With GGA-PBEsol, we obtain for a (11-20) slab of PtCo4Rh2 (space group #160) (6.5 Å thick) a work function φ of 4.69 eV.

With r2SCAN shifted to the HSE06 gap, we obtain for Sr6N3Br2F (space group P-3m1) an absorption threshold for vertical transitions at α = 1 μm⁻¹ of 2.85 eV, a calculated E_onset − Eg of 0.16 eV, an absorption threshold for vertical transitions at α = 10 μm⁻¹ of 3.31 eV, a direct absorption coefficient at 589 nm of 0.00 per μm and a maximum theoretical PV efficiency for a 0.5-micrometer-thick absorber (direct absorption only) of 6.0 %.

With r2SCAN+rVV10, we obtain for MnKHTe (space group #63) a lowest Γ-point optical phonon frequency across both magnetic orders of -52 cm-1.

Calculations on Rh6RuV3 (space group #11) with r²SCAN yield a worst-axis resistivity scaling figure of merit ρ0 × λ of 21.1 ×10⁻¹⁶ Ω m² and a degree of transport spin polarisation of 11 %.

With MACE-MPA-0 (machine-learned potential), we obtain for Ni4Mn3Co (space group #123) (remark: not the ground state) a formation energy from the elements of -0.01 eV atom⁻¹.

With r²SCAN, we obtain for the interface between MgGa2 and 6H-SiC(000-1) an interfacial energy σ of 1.36 J m-2.

With r²SCAN, we obtain for ordered Ga0.75Al0.25N (space group #25) a calculated energy gap of 2.72 eV. Experiment gives Ga0.75Al0.25N (alloy, amorphous) an optical gap of 4.1 eV (film, from transmission cutoff near 300 nm, UV-visible transmission).

Calculations on O on P's site in CoP2 (space group P21/c) (site 4e at 0.34 0.63 0.13, in the growth that favours it most) with r2SCAN with HSE06 band edges yield a formation energy at the VBM for charge state +1 of 1.49 eV and a formation energy at the VBM for charge state 0 of 2.02 eV.

Calculations on PuO2Cl2 (space group #62) with r2SCAN+U yield a magnitude of ms(Pu) with SOC of 1.50 μ_B and a net μ_spin (SOC) of 1.88 μB per formula unit.

Calculations on SrMnO3 (space group Pm-3m) with r2SCAN+U (remark: without LO-TO splitting) yield a highest-frequency Γ mode without LO–TO splitting of 500 cm-1. As measured, it has a highest zone-centre phonon of 508 cm⁻¹ (polycrystal, 95.8% dense, 80 K, Raman).

Calculations on defect chalcopyrite Al2HgTe4 with r2SCAN and r2SCAN+rVV10 yield a n (E ⊥ c) of 2.900 and an index of refraction for c-polarized light of 2.833.

Calculations on MgSnSb (space group Cm) with r2SCAN+rVV10 yield a formation energy from the elements of -0.20 eV atom⁻¹.